Computed values

We ran PBEsol on Nb₃Pt₂ (I4/mmm, no. 139) and found that its volume per atom is 16.7 Å³/atom. We ran r2SCAN on BaRhIrB2 (I-4m2) and found that its volume per atom is 17.6 Å³/atom. We ran r2SCAN on Y₄HfCo₅ (P4/mmm, no. 123) and found that its volume per atom is 18.6 Å³/atom. When ordered Zr₀.₇₅Ti₀.₂₅O₂ (P-43m, no. 215) (biaxially strained by +1.6% in the (001) plane) is calculated with SevenNet-l3i5 (machine-learned potential), the volume per atom is 11.5 Å³/atom. When BaSc₃S₄ (I4/mmm, no. 139) (spin-unpolarized) is calculated with r2SCAN, the volume per atom is 21.5 Å³/atom. We ran r2SCAN+U on CaGdTiMoO₆ (P2₁, no. 4) and found that its volume per atom is 12.0 Å³/atom. We ran r2SCAN on La8AgIn2 (Immm) and found that its volume per atom is 32.4 Å³/atom. We ran r2SCAN+rVV10 on LiAgHgBr4 (Imma) and found that its volume per atom is 27.1 Å³/atom. We ran PBEsol on AgFe₂GaTe₄ (C2, no. 5) and found that its volume per atom is 27.5 Å³/atom. When ScMn2Ga5 (I4/mmm) (no spin) is calculated with PBEsol, the volume per atom is 14.5 Å³/atom. When UGeS (P4/nmm, no. 129) is calculated with HSEsol, the volume per atom is 20.0 Å³/atom. In the lab, it shows a volume of 20.11 Å³/atom (diffraction). We ran r2SCAN on YCoAl₄ (Pmma, no. 51) and found that its volume per atom is 16.8 Å³/atom. When Ca₃Ga₃Ge₂ (Cmcm, no. 63) is calculated with r2SCAN, the volume per atom is 23.3 Å³/atom. We ran r2SCAN+rVV10 on NaLi₃PtO₄ (P1, no. 1) (Cm ordering, 38% unlike pairs) and found that its volume per atom is 11.2 Å³/atom. We ran rVV10 on BiBr3 (C2/m) (+0.5% biaxial strain in the (001) plane) and found that its volume per atom is 35.8 Å³/atom. In experiments on unstrained BiBr3 (C2/m), the volume is 36.37 Å³/atom (diffraction). We ran PET-MAD-S 1.6 (machine-learned potential) on half-Heusler TiPtGe and found that its volume per atom is 17.5 Å³/atom. We ran r2SCAN+rVV10 on PtGa₂I₄Cl₄ (C2/m, no. 12) and found that its volume per atom is 32.7 Å³/atom. We ran r2SCAN on TmNiSi2 (Cmcm) and found that its volume per atom is 15.6 Å³/atom. When LaAlSe2 (Cm) (at 1.5 GPa) is calculated with HSE06, the volume per atom is 24.1 Å³/atom. When Pd6NiAg (P4/mmm) is calculated with PBEsol, the volume per atom is 14.3 Å³/atom. When monoclinic Ga₂S₃ (P = 4 GPa) is calculated with PBEsol, the volume per atom is 19.5 Å³/atom. In experiments on Ga2S3 (Cc) at ambient pressure, the volume is 21.34 Å³/atom (294 K, diffraction). We ran SevenNet-l3i5 (machine-learned potential) on Y₄Zn₃In (R-3m, no. 166) (biaxially strained by +2% in the (11-20) plane) and found that its volume per atom is 24.6 Å³/atom. We ran bond-order (force field) on wurtzite GaAs (P63mc) (+1.5% biaxial strain in the (11-20) plane) and found that its volume per atom is 23.2 Å³/atom. Measurements on unstrained GaAs (F-43m) find a volume of 22.59 Å³/atom (diffraction). We ran r2SCAN on Sc₂Ir₅B₄ (Fmmm, no. 69) and found that its volume per atom is 13.1 Å³/atom.